DFT results

## AgF$_8$Li$_2$Sn [Cmmm, orthorhombic]
DFT (r2SCAN) results
volume: 12.2 Å³ per atom

## BaYCuSe3 [Cmcm]
r2SCAN+rVV10 results
volume: 25.5 Å³ per atom

## BiSc$_4$SnTe$_2$ [P2/m, monoclinic]
DFT (r2SCAN) results
volume: 26.1 Å³ per atom

## Ag4Au7Zn [P-1]
DFT (r2SCAN) results
volume: 17.8 Å³ per atom

## ScMn4Al8 [I4/mmm]
DFT (r2SCAN) results
volume: 15.0 Å³ per atom
lab value: volume = 14.99 Å³/atom (diffraction)

## L10 FeNi
DFT (r2SCAN) results
volume: 11.2 Å³ per atom
lab value: volume = 11.49 Å³/atom (diffraction)

## As$_3$BaBePa [P2$_1$/m, monoclinic]
r2SCAN+rVV10 results
volume: 26.8 Å³ per atom

## As$_2$BaO$_8$Ru [P-3, trigonal]
DFT (r2SCAN) results
volume: 14.1 Å³ per atom

## Au$_2$Cu$_4$Ga [Cmmm, orthorhombic]
DFT (r2SCAN) results
volume: 14.3 Å³ per atom

## SrV4O8 [C2/m]
r2SCAN+U results
volume: 13.6 Å³ per atom

## AgAuInPd$_2$ [R3m, rhombohedral]
MACE-MPA-0 (machine-learned potential) results
volume: 17.8 Å³ per atom

## Fe$_2$Mn [Cmcm, orthorhombic]
DFT (r2SCAN) results
volume: 10.0 Å³ per atom

## CuI$_4$Y [C2/m, monoclinic]
r2SCAN+D4 results
volume: 37.0 Å³ per atom

## SmInS3 [Pnma]
HSE06+D3 results
volume: 21.5 Å³ per atom

## STa$_6$Te$_3$ [Amm2, orthorhombic], under 4 GPa
r2SCAN+D3(BJ) results
volume: 20.2 Å³ per atom

## CrO$_4$VZn [Imma, orthorhombic]
r2SCAN+U results
volume: 10.5 Å³ per atom